Calculated properties

Compound	Symmetry	Theory	Bulk modulus [GPa]	measured
layered LiCoO₂	R-3m	PBE0	168	bulk modulus = 149 GPa (powder, high-pressure X-ray diffraction)
Y₂MnCu₃Ga₄	P-4m2	r2SCAN	98	-
NiMn₃Cr₂(PO₄)₆	P1	r2SCAN+U	151	-
ZnTe	F-43m	revPBE	39	bulk modulus = 51 GPa (zincblende)
La₃Ru₂Cu	P4/mmm	r2SCAN	76	-
Nb₂CrMn₃	R-3m	r2SCAN	132	-
IrO2	Pa-3	r2SCAN	321	-
Co2Al3	I4/mmm	PET-OMat-S (machine-learned potential)	145	-